Calculated properties

r2SCAN+rVV10 run on Hg3Mn2Te2Cl6 in P-3m1 finished: volume = 28.3 Å³/atom
r2SCAN run on SrFe2O4 in C2/m finished: volume = 14.4 Å³/atom; vs expt.: SrFe2O4 (P21/c): volume = 14.32 Å³/atom (diffraction)
PBE+D3 run on Sb2Br3Cl3 in R3 finished: volume = 32.6 Å³/atom
rSCAN run on B3 AlSb, -1.5% uniaxial strain along [110] finished: volume = 29.3 Å³/atom; vs expt.: unstrained AlSb (F-43m): volume = 28.86 Å³/atom (diffraction)
MACE-MPA-0 (machine-learned potential) run on Y4S3O3 in Pnc2 finished: volume = 20.8 Å³/atom
PBEsol run on zinc-blende ZnSe in F-43m, -1.6% uniaxial strain along [001] finished: volume = 22.2 Å³/atom; vs expt.: unstrained ZnSe (F-43m): volume = 22.55 Å³/atom (diffraction)
SCAN run on rock-salt NaBr in Fm-3m finished: volume = 26.0 Å³/atom; vs expt.: volume = 26.65 Å³/atom (305 K, diffraction)
r2SCAN+rVV10 run on CsTlO2 in R-3m finished: volume = 18.1 Å³/atom
r2SCAN run on TmIr3B2 in P6/mmm finished: volume = 13.2 Å³/atom
r2SCAN run on Na3PO2S2 in P21/c finished: volume = 18.0 Å³/atom; vs expt.: Na3PO2S2 (Pbca): volume = 18.17 Å³/atom (diffraction)
LDA run on cubic BaCl2 in Fm-3m, at 2 GPa finished: volume = 29.0 Å³/atom; vs expt.: BaCl2 (Fm-3m) at ambient pressure: volume = 32.95 Å³/atom (diffraction)
LDA run on K4ZnAs2 in R-3m, +1% biaxial strain in the (0001) plane finished: volume = 34.1 Å³/atom; vs expt.: unstrained K4ZnAs2 (R-3m): volume = 36.67 Å³/atom (293 K, diffraction)
r2SCAN+rVV10 run on TlIBr in I4/mmm finished: volume = 34.7 Å³/atom
LDA run on YAlN2 in P3m1, -1.5% biaxial strain in the (0001) plane finished: volume = 13.6 Å³/atom
HSEsol run on Ra2SnBr3Cl3 in P31m finished: volume = 30.8 Å³/atom
PBEsol run on Ni2Si in I4/mmm finished: volume = 12.1 Å³/atom; vs expt.: Ni2Si (P63/mmc): volume = 10.51 Å³/atom (diffraction)
r2SCAN+rVV10 run on palmierite-type Ba3Nb2O8 in R-3m finished: volume = 17.1 Å³/atom; vs expt.: volume = 17.29 Å³/atom (diffraction)
Vashishta (force field) run on zinc-blende InP in F-43m, +0.75% biaxial strain in the (111) plane finished: volume = 25.5 Å³/atom; vs expt.: unstrained InP (F-43m): volume = 25.27 Å³/atom (diffraction)
r2SCAN run on ScNi2GaAl4 in I4/mmm finished: volume = 14.5 Å³/atom
PBEsol run on rock-salt SrSe in Fm-3m finished: volume = 29.9 Å³/atom; vs expt.: volume = 30.23 Å³/atom (diffraction)
PET-OMAD-S (machine-learned potential) run on LaZn5 in P6/mmm finished: volume = 17.3 Å³/atom; vs expt.: volume = 18.36 Å³/atom (296 K, diffraction)
r2SCAN run on TaNbS8 in Cc finished: volume = 24.3 Å³/atom
r2SCAN run on HfTaVB6 in P63/mmc finished: volume = 9.0 Å³/atom
r2SCAN run on TiVMoC2 in R3m finished: volume = 11.1 Å³/atom
r2SCAN run on CuZr3S6 in Cm finished: volume = 20.7 Å³/atom
r2SCAN+rVV10 run on cubic antiperovskite Ca3NBi finished: volume = 23.2 Å³/atom; vs expt.: volume = 23.36 Å³/atom (diffraction)
r2SCAN+rVV10 run on Rb4CdI6 in Im-3m finished: volume = 48.5 Å³/atom
PBEsol run on InAlCO in P3m1, +1.2% biaxial strain in the (0001) plane finished: volume = 13.9 Å³/atom
r2SCAN run on CsLa3O5 in R3m finished: volume = 19.0 Å³/atom
r2SCAN run on CsNaH2 in C2/c finished: volume = 24.6 Å³/atom
PBE run on Cu3AgI4 in P-43m finished: volume = 30.4 Å³/atom
r2SCAN run on NaYPt2Sb2 in P63/mmc finished: volume = 23.1 Å³/atom